At the HSE06 level, MgBe2O3 [Cc] shows a theoretical VBM–CBM gap of 7.21 eV. At the B3PW91 level, alpha-germanium monotelluride [R3m] (at 4 GPa) shows a theoretical VBM–CBM gap of 0.95 eV. As measured, GeTe (R3m) at ambient pressure has an optical gap of 0.8 eV (crystalline, approximate absorption edge, probably Burstein-shifted above the true gap). At the DD-r2SCANH with spin-orbit coupling level, Li3AuC4 [C2/m] shows a theoretical VBM–CBM gap of 4.23 eV. At the HSE06 level, Nowotny–Juza lithium zinc arsenide shows a theoretical VBM–CBM gap of 1.66 eV. Experiment gives it a band gap of 1.51 eV (300 K, optical absorption edge).